When V2Al (I4/mmm) is calculated with r2SCAN+SOC, the volume is 14.0 Å³ per atom.
We ran r2SCAN+D3(BJ)-ATM on CuHg2GaTe2S2 (P1) and found that its volume is 25.9 Å³ per atom.
When LiTaSe2 (P-6m2) is calculated with PET-OMat-S+D3(BJ) (machine-learned potential), the volume is 17.9 Å³ per atom.
We ran RPBE on PrH2 (Fm-3m) and found that its volume is 14.7 Å³ per atom. Experiment gives it a volume of 13.80 Å³/atom (diffraction).
We ran r2SCAN+rVV10 on Bi2NiS5 (P2_1) and found that its volume is 22.9 Å³ per atom.
We ran HSE12 on NbCuNi6 (Cmmm) (under biaxial strain of -3% in the (001) plane) and found that its volume is 11.0 Å³ per atom.
We ran LDA on ordered GaSb0.25As0.75 (Cm) (-1.5% uniaxial deformation along [001]) and found that its volume is 23.7 Å³ per atom.
When Fe3RuO6 (R3) is calculated with r2SCAN, the volume is 10.1 Å³ per atom.